Calculated properties

| compound | symmetry | case | theory | remark | result | expt. |
|---|---|---|---|---|---|---|
| F6HfPb | R-3, #148 | - | r²SCAN | - | static dielectric constant ε0 8.5 | - |
| Fe2O6W | P4_2/mmc, #131 | - | PBE | - | formation energy -1.51 eV per atom | - |
| rock-salt scandium(III) nitride | - | - | PBE | - | average DOS within approximately ±0.2 eV of the Fermi level 0.020 states/eV per atom; Hill shear modulus 159.2 GPa; Young's modulus (Voigt–Reuss–Hill average) 378.5 GPa; second-order elastic constant C11 398.2 GPa; second-order elastic constant C12 104.8 GPa; second-order elastic constant C44 168.2 GPa | - |
| rock-salt BaSe | Fm-3m | +0.75% biaxial strain in the (001) plane | PET-MAD-S 1.6+D3(BJ) (machine-learned potential) | - | strain energy Es 1.330 meV/atom; average of the two in-plane principal stresses (tension taken as positive) 0.759 GPa | - |
| AlBCNiO6 | R-3, #148 | - | r²SCAN | the magnetic order is undecided | largest site-resolved magnetic moment 1.69 Bohr magnetons; magnetization 0.00 T; energy change from FM to the most stable non-FM ordering 0.0 meV per magnetic atom | - |
| indium(II) telluride (InTe) | - | ultrathin sheet, 2L, θ = 0°, Te-over-hollow registry | PET-MAD-S 1.6+D3(BJ) (machine-learned potential) | - | adhesion energy between the two layers 0.288 J m⁻² | - |
| B4MoSc | Cmmm, #65 | - | LDA | - | attenuation length at a wavelength of 30.4 nm from time-dependent DFT 9.0 nm; attenuation length at a wavelength of 58.4 nm from time-dependent DFT 9.3 nm; reflectivity at 30.4 nm (TDDFT) 3.22 %; reflectivity at 58.4 nm (TDDFT) 25.6 % | - |
| CsH5HfO5 | Cm, #8 | - | r²SCAN | - | density ρ 4.85 g cm⁻³; formation energy with respect to competing phases 42 meV/atom; cohesion energy 4.57 eV per atom | - |
| chromatite (calcium chromate(VI)) | - | - | PBEsol | - | bulk modulus K 78 GPa | bulk modulus = 103.7 GPa (powder, energy-dispersive X-ray diffraction in a diamond anvil cell) |
| Mg2UN2 | P-3m1 | - | r²SCAN | - | density ρ 7.97 g cm⁻³; formation energy with respect to competing phases 340 meV/atom; cohesion energy 4.46 eV per atom; DOS at EF 0.18 per eV per atom | - |
| rock-salt strontium monotelluride | - | +3.6% biaxial strain parallel to (111) | PBEsol | - | bulk modulus K 30 GPa | unstrained SrTe (Fm-3m): bulk modulus = 39.5 GPa (powder) |
| Cu2MoO5 | Cm, #8 | - | r²SCAN | - | density ρ 5.25 g cm⁻³; formation energy with respect to competing phases 142 meV/atom; cohesion energy 4.74 eV per atom | - |